DFT results

With PBEsol+DMFT, we obtain for Ni3PdZn4As4 [P-43m] an electronic heat capacity coefficient of 10.32 mJ/(mol K²).

With PBEsol+DMFT, we obtain for Mo2VC [P6_3/mmc] (lattice parameters set to Ti2VC values) an electronic heat capacity coefficient of 14.228 mJ/(mol K²).

With PBEsol+DMFT, we obtain for Sc3RuGa2Al3 [P-62m] an electronic heat capacity coefficient of 10.395 mJ/(mol K²).

With PBEsol+DMFT, we obtain for TiNbCo5Al [Pmm2] an electronic heat capacity coefficient of 22.280 mJ/(mol K²).

Calculations on a (1 1 0) slab of L21 TiCo2Si (6.0 Å thick film) with PBEsol+DMFT yield an electronic heat capacity coefficient of 10.724 mJ/(mol K²).

Calculations on Hf3VCo4 [P4/mmm] with PBEsol+DMFT yield an electronic heat capacity coefficient of 42.448 mJ/(mol K²).

Calculations on La5Nb2O12 [C2/m] (under uniaxial strain of +0.75% in the [100] direction) with PBEsol+DMFT yield an electronic heat capacity coefficient of 6.74 mJ/(mol K²).

Calculations on Ni2BiS [Pmma] with PBEsol+DMFT yield an electronic heat capacity coefficient of 8.064 mJ/(mol K²).

With PBEsol+DMFT, we obtain for NiFeSe2 [P-4m2] (remark: not the ground state) an electronic heat capacity coefficient of 38.976 mJ/(mol K²).

Calculations on SrRuRhSi2 [I-4m2] with PBEsol+DMFT yield an electronic heat capacity coefficient of 5.050 mJ/(mol K²).

With PBEsol+DMFT, we obtain for a (1 0 1) slab of SrRuGa [P4/nmm] (3.8 Å thick film) an electronic heat capacity coefficient of 4.113 mJ/(mol K²).

Calculations on Hf3VSi2 [Cmmm] with PBEsol+DMFT yield an electronic heat capacity coefficient of 11.268 mJ/(mol K²).

In experiments on PdTe (P63/mmc), the Sommerfeld coefficient is 6.3 mJ/(mol K²) (below 10 K, from the heat capacity, on a polycrystal). With PBEsol+DMFT, we obtain for kotulskite (palladium monotelluride) (PdTe) [P6_3/mmc] an electronic heat capacity coefficient of 2.734 mJ/(mol K²).

With PBEsol+DMFT, we obtain for Hf2VZn [P4/mmm] an electronic heat capacity coefficient of 24.116 mJ/(mol K²).

Calculations on Sc4Pd2Al [R-3m] with PBEsol+DMFT yield an electronic heat capacity coefficient of 17.290 mJ/(mol K²).

Calculations on Sc2Rh6B [Fm-3m] with PBEsol+DMFT yield an electronic heat capacity coefficient of 15.858 mJ/(mol K²).

Calculations on Ni2Zn [Immm] with PBEsol+DMFT yield an electronic heat capacity coefficient of 9.819 mJ/(mol K²).

With PBEsol+DMFT, we obtain for Co5Ga [Cmmm] an electronic heat capacity coefficient of 68.16 mJ/(mol K²).

Calculations on a (10-10) slab of Mo2CrRuN4 [P-3m1] (7.3 Å thick film) with PBEsol+DMFT yield an electronic heat capacity coefficient of 41.928 mJ/(mol K²).

Calculations on CoInAgCu2 [Cmcm] with PBEsol+DMFT yield an electronic heat capacity coefficient of 45.000 mJ/(mol K²).

Calculations on CoNiCu4 [P2/m] with PBEsol+DMFT yield an electronic heat capacity coefficient of 68.22 mJ/(mol K²).

With PBEsol+DMFT, we obtain for Sc2IrCo [I4_1/amd] an electronic heat capacity coefficient of 5.084 mJ/(mol K²).

With PBEsol+DMFT, we obtain for LaPd2Si [R-3m] an electronic heat capacity coefficient of 4.924 mJ/(mol K²).

Calculations on Rh6FeCuGa8 [I4/mmm] with PBEsol+DMFT yield an electronic heat capacity coefficient of 32.88 mJ/(mol K²).

Calculations on La3Fe2Ge4 [C2/m] (shear strain of +3.6% between the [100] and [010] directions) with PBEsol+DMFT yield an electronic heat capacity coefficient of 25.074 mJ/(mol K²).

With PBEsol+DMFT, we obtain for Mg3Ni2Cu [Cmmm] an electronic heat capacity coefficient of 8.778 mJ/(mol K²).

Calculations on a (1 0 0) slab of niobium dioxide (NbO2) [P-1] (8.3 Å thick film) with PBEsol+DMFT yield an electronic heat capacity coefficient of 3.324 mJ/(mol K²).

Calculations on β-Cr2N [P-31m] with PBEsol+DMFT yield an electronic heat capacity coefficient of 12.201 mJ/(mol K²).

With PBEsol+DMFT, we obtain for FeCo2Ga4 [I4/mmm] an electronic heat capacity coefficient of 21.259 mJ/(mol K²).

With PBEsol+DMFT, we obtain for CaMnRhP2 [I-4m2] (under uniaxial strain of +1% in the [100] direction) an electronic heat capacity coefficient of 6.255 mJ/(mol K²).

With PBEsol+DMFT, we obtain for 1T-VS2 [P-3m1] (+1.12% shear strain between [11-20] and [0001]) an electronic heat capacity coefficient of 9.939 mJ/(mol K²).

With PBEsol+DMFT, we obtain for IrCo4Pt [P-3m1] an electronic heat capacity coefficient of 86.22 mJ/(mol K²).